formula  space group  system  functional  calculated E_gap [eV]  measured
tetragonal Al₄BiSb₃  I4mm  -  HSE06+D3(BJ)  0.00  -
triclinic C₁₀H₁₀Cl₂HgN₆O₂  P1̄  at 1 gigapascals  HSE06+D3  3.61  -
TiF  R-3m  +2% biaxial strain in the (0001) plane  vdW-DF2  0.00  -
rhombohedral B₂AsSb  R3m  -  DFT-LDA  0.64  -
monoclinic Ti₂AgAu  P2/m  2/2 superlattice  DFT-LDA  0.00  -
orthorhombic strontium orthoplumbate (Sr₂PbO₄)  Cmce  -  HSE  2.63  Sr2PbO4 (Pbam): optical gap = 1.75 eV (roughly, at room temperature, by diffuse reflectance, on a powder)
ZnWO4  I41/a  -  GGA-PBEsol  1.89  -
tetragonal BaHfN₂  P4/nmm  -  DD-r2SCANH with spin-orbit coupling  2.57  band gap = 2.17 eV (polycrystal, optical absorption edge)
triclinic ordered Ba₀.₅Sr₀.₅AuO₄  P1  -  PBEsol+U  0.65  -
La2PdAu3Zn4  P-4m2  -  r²SCAN  0.00  -
Nb5Mo4Ru  P4/mmm  (110) surface, 9.0 Å film  HSE  0.00  -
WC-type ZrSe  P-6m2  -  r²SCAN  0.00  -
hexagonal SrTiAsO  P6₃mc  -  HSE  0.56  -
cubic MnZrF6  Fm-3m  -1% biaxial strain in the (001) plane  PBE0  6.32  -
trigonal Zr₂SnPtS₈  P3m1  with the lattice vectors of Zr₂SnPtSe₈  HSE12  1.75  -
tetragonal Nb₇Au  P4/mmm  -  optPBE-vdW  0.00  -
orthorhombic C₆H₆O₇  P2₁2₁2₁  -  HSE  6.26  -
monoclinic Rh₄CuNiAl₆  C2/m  -  SOGGA11  0.00  -
chalcopyrite CdSiAs2  I-42d  on the r2SCAN structure  PBE0  2.02  band gap = 1.55 eV (chalcopyrite)
tetragonal Cs₂SnBr₂F₄  I4/mmm  -  HSE  4.85  -
rhombohedral MgHf₂N₂S₂  R3̄m  -  HSE  2.55  -
YCd4O(BO3)3  Cm  on the r2SCAN structure  mBJ  4.26  -
PbCeF6  P2/c  -  HSE  3.23  -
rhombohedral Y₂MgTe₃  R3̄c  -  HSE  0.00  -
Zr2Cu3Ga  Fmmm  -  GGA-PBEsol  0.00  -
orthorhombic WCr₂B₄  Immm  -  r²SCAN  0.00  -
cubic TaMn₄Ru  F4̄3m  -  PBEsol+DMFT  0.00  -
tetragonal ordered In₀.₂Al₀.₈P (100) surface  I4̄  8.8 Å thick layer  HISS  1.29  -
wurtzite indium(III) antimonide  P6₃mc  -  r2SCAN+SOC  0.00  InSb (ZnS type, F-43m): band gap = 0.17 eV (298 K)
tetragonal Mg₂AlSbN₄  I4̄  -  r2SCAN+rVV10  2.56  -
trigonal TiMo₂S₆  P3̄1m  -  r2SCAN+rVV10  0.00  -
triclinic C₂₄H₄₄Cu₂O₁₀  P1̄  -  HSE  4.12  -